According to DFT (r2SCAN), GaIr (C2/m, No. 12) has an energy above hull of 66 meV/atom, a cohesive energy of 5.36 eV/atom, a states at Fermi level of 0.67 per eV per atom, an unenhanced Sommerfeld coefficient of 3.16 mJ/(mol K²), a density of 15.34 g/cm³ and a formation energy with spin-orbit coupling of -0.353 eV/atom. Measurements on GaIr (Pm-3m) find a formation enthalpy of -86.6 kJ/mol (298 K, direct synthesis calorimetry).
At the DFT (r2SCAN) level, O6PbTi2 (C2/m, No. 12) shows a vibrational entropy (50 K) of 11.7 J/(mol K), a vibrational entropy (100 K) of 41.4 J/(mol K), a vibrational entropy (200 K) of 111.6 J/(mol K), a vibrational entropy (298 K) of 172.8 J/(mol K), a vibrational entropy (600 K) of 306.9 J/(mol K) and a vibrational entropy (1000 K) of 415.8 J/(mol K).
At the DFT (r2SCAN) level, Co3Hf2Ni4 (Fmmm, No. 69) shows an energy above hull of 27 meV/atom, a cohesive energy of 5.40 eV/atom, a states at Fermi level of 0.70 per eV per atom, an unenhanced Sommerfeld coefficient of 14.85 mJ/(mol K²), a density of 11.26 g/cm³ and a formation energy with spin-orbit coupling of -0.349 eV/atom.
According to DFT (r2SCAN), Y4Rh3Ga16 (P4/mmm) has an energy above hull of 0.0 meV/atom, a cohesive energy of 4.09 eV/atom, a states at Fermi level of 0.16 per eV per atom, an unenhanced Sommerfeld coefficient of 8.7 mJ/(mol K²) and a density of 7.16 g/cm³.
According to DFT (r2SCAN), Ru2ZrGa (P4/mmm) has an energy above hull of 35 meV/atom, a cohesive energy of 5.85 eV/atom, a states at Fermi level of 0.47 per eV per atom, an unenhanced Sommerfeld coefficient of 4.44 mJ/(mol K²) and a density of 9.77 g/cm³.
According to DFT-PBEsol, MgOSe (P2_13, No. 198) has a mean electronic relative permittivity of 8.137, a mean linear thermal expansion coefficient at 300 K of 12.60 10⁻⁶/K, a mean Grüneisen parameter at 300 K of 1.312, a heat capacity at constant pressure at 300 K of 65.91 J/(mol K), an entropy at 298.15 K of 75.90 J/(mol K) and a long-wavelength refractive index (mean over directions) of 2.853.
At the DFT (r2SCAN) level, AgCaO4V (Pnma, No. 62) shows a vibrational entropy (50 K) of 21.7 J/(mol K), a vibrational entropy (100 K) of 58.1 J/(mol K), a vibrational entropy (200 K) of 123.2 J/(mol K), a vibrational entropy (298 K) of 173.6 J/(mol K), a vibrational entropy (600 K) of 279.3 J/(mol K) and a vibrational entropy (1000 K) of 364.0 J/(mol K).
At the DFT (r2SCAN) level, CoPd2Te2 (Ibam, No. 72) shows an energy above hull of 72 meV/atom, a cohesive energy of 3.72 eV/atom, a states at Fermi level of 0.39 per eV per atom, an unenhanced Sommerfeld coefficient of 4.55 mJ/(mol K²), a density of 9.54 g/cm³ and a formation energy with spin-orbit coupling of -0.217 eV/atom.
According to PET-OMAD-S (machine-learned potential), Cu3Ni (Pmmm, No. 47) has a lowest optical phonon at the zone centre (negative if imaginary) of 123.7 cm⁻¹, a mean linear thermal expansion coefficient at 300 K of 13.96 10⁻⁶/K, a mean Grüneisen parameter at 300 K of 1.977, a heat capacity at constant pressure at 300 K of 95.52 J/(mol K) and an entropy at 298.15 K of 121.04 J/(mol K).
At the DFT (r2SCAN) level, Cr2O8SrZn (R-3, No. 148) shows an isochoric heat capacity (50 K) of 50 J/(mol K), an isochoric heat capacity (100 K) of 112 J/(mol K), an isochoric heat capacity (200 K) of 182 J/(mol K), an isochoric heat capacity (298 K) of 220 J/(mol K), an isochoric heat capacity (600 K) of 270 J/(mol K) and an isochoric heat capacity (1000 K) of 287 J/(mol K).
At the DFT (r2SCAN) level, Ba4NbO12Pd3 (R-3m, No. 166) shows an energy above hull of 25 meV/atom, a cohesive energy of 5.13 eV/atom, a states at Fermi level of 0.18 per eV per atom, an unenhanced Sommerfeld coefficient of 8.4 mJ/(mol K²) and a density of 6.78 g/cm³.
At the DFT-PBEsol level, Al3P2Sb (Imm2, No. 44) shows a lowest optical phonon at the zone centre (negative if imaginary) of 81.75 cm⁻¹, a mean linear thermal expansion coefficient at 300 K of 3.196 10⁻⁶/K, a mean Grüneisen parameter at 300 K of 0.455, a heat capacity at constant pressure at 300 K of 128.94 J/(mol K) and an entropy at 298.15 K of 152.46 J/(mol K).
According to DFT (r2SCAN), theta-copper dialuminide (CuAl2) (I4/mcm, No. 140) has a heat capacity at constant pressure at 300 K of 70.8 J/(mol K), a specific heat at 300 K of 0.602 J/(g K) and an electrons part of heat capacity of 0.6 J/(mol K). In the lab, CuAl2 (I4/mcm) shows a heat capacity of 73.56 J/(mol K) (290 to 373 K, mean over 17-100 C).
At the r2SCAN+U level, AlCrIn2O6 (R3, No. 146) shows a vibrational entropy (50 K) of 7 J/(mol K), a vibrational entropy (100 K) of 32 J/(mol K), a vibrational entropy (200 K) of 100 J/(mol K), a vibrational entropy (298 K) of 164 J/(mol K), a vibrational entropy (600 K) of 311 J/(mol K) and a vibrational entropy (1000 K) of 432 J/(mol K).
At the PBEsol+DMFT level, Co3GeIrSi3 (R3, No. 146) shows an electronic heat capacity coefficient γ of 3.888 mJ/(mol K²).
At the PET-OMAD-S (machine-learned potential) level, InScO3 (P63/mmc) shows an entropy at 298.15 K of 99.25 J/(mol K).
According to PBEsol+DMFT, SnV2 (I4/mmm, No. 139) has an electronic heat capacity coefficient γ of 6.957 mJ/(mol K²).
At the DFT (r2SCAN) level, ScMgZn6 (Amm2) shows an energy above hull of 59 meV/atom, a cohesive energy of 2.02 eV/atom, a states at Fermi level of 0.38 per eV per atom, an unenhanced Sommerfeld coefficient of 7.12 mJ/(mol K²) and a density of 5.99 g/cm³.
At the DFT (r2SCAN) level, Nb2PtSi2 (C2/m, No. 12) shows an energy above hull of 42 meV/atom, a cohesive energy of 6.31 eV/atom, a states at Fermi level of 0.19 per eV per atom, an unenhanced Sommerfeld coefficient of 2.30 mJ/(mol K²), a density of 9.36 g/cm³ and a formation energy with spin-orbit coupling of -0.728 eV/atom.
According to DFT (r2SCAN), CuAl2 (Al → Pb substitution at 6 of 16 Al sites) (remark: it fails the test of stability) has a volume change on forming from the elements of 4.64 %, a heat of formation of 0.0470 eV/atom and an energy above competing phases of 0.21 eV/atom.
According to DFT (r2SCAN), Co3CrP4Pa2 (P-4m2, No. 115) has an energy above hull of 35 meV/atom, a cohesive energy of 5.32 eV/atom, a states at Fermi level of 0.37 per eV per atom, an unenhanced Sommerfeld coefficient of 8.8 mJ/(mol K²), a density of 9.69 g/cm³ and a formation energy with spin-orbit coupling of -0.933 eV/atom.
At the DFT (r2SCAN) level, MgCd2S3 (Immm) shows a lowest optical phonon at the zone centre (negative if imaginary) of 82.28 cm⁻¹, a mean linear thermal expansion coefficient at 300 K of 16.78 10⁻⁶/K, a mean Grüneisen parameter at 300 K of 2.078, a heat capacity at constant pressure at 300 K of 145.02 J/(mol K) and an entropy at 298.15 K of 203.58 J/(mol K).
According to r2SCAN, harmonic, at constant volume, In2SnTe (I-42d, No. 122) has a harmonic heat capacity at 298 K by r2SCAN of 97.2 J/(mol K).
According to DFT (r2SCAN), AgH3C5O3S (P-1, No. 2) has an isochoric heat capacity (50 K) of 39 J/(mol K), an isochoric heat capacity (100 K) of 69 J/(mol K), an isochoric heat capacity (200 K) of 114 J/(mol K), an isochoric heat capacity (298 K) of 151 J/(mol K), an isochoric heat capacity (600 K) of 229 J/(mol K) and an isochoric heat capacity (1000 K) of 273 J/(mol K).